Calculated properties

Compound & Space group & System & Method & Result & measured \\
\hline
monoclinic O$_7$TiV$_2$ & P2$_1$/m & - & r²SCAN+rVV10 & atomic volume 11.0 Å^3/atom & - \\
monoclinic Fe$_2$O$_5$P & C2/c & - & a study of an altermagnet's splitting in HSE06 (with PBE+U's k-mesh correction) & HSE06-calculated average altermagnetic (AM) splitting of opposite-spin bands 0.244 eV & - \\
hexagonal AgSnY & P6$_3$mc & - & DFT-PBEsol & theoretical electronic band gap 0.00 eV & - \\
rhombohedral Th$_2$Zn$_{17}$ & R-3m & - & DFT-r2SCAN & atomic volume 15.9 Å^3/atom & volume = 16.35 Å³/atom (diffraction) \\
Sb2SeTe2 & R3m & sheet, 1 layer & DFT (LDA) & cleavage energy 0.35 J/m^2 & - \\
zinc-blende AlP & F-43m & on the lattice of GaP & HSE06@PBE & theoretical electronic band gap 2.35 eV & unstrained AlP (F-43m): band gap = 2.52 eV \\
Na2AgSn & P63/mmc & (10-10) surface, 8.4 Å film & DFT-PBE & work function φ 3.19 eV & - \\
cubic AlCV$_3$ & Pm-3m & - & DFT-r2SCAN & net magnetization 0.41 μB per atom & - \\